First-principles data

At the rVV10 level, ordered In0.5Ga0.5Se (P3m1) (P = 1.5 GPa) shows an average volume per atom of 26.8 A^3/atom.
According to HSE06, Hg6S2Te3Se (Cm) has an average volume per atom of 31.1 A^3/atom.
According to PET-MAD-S 1.6 (machine-learned potential), WZr2SiGe (Pmc2_1) (2/2 SL) has an average volume per atom of 17.3 A^3/atom.
According to r²SCAN, SrCaSiO4 (strontium calcium orthosilicate) (P2_1/m) has an average volume per atom of 13.9 A^3/atom. In the lab, SrCaSiO4 (Pna21) shows a volume of 13.21 Å³/atom (diffraction).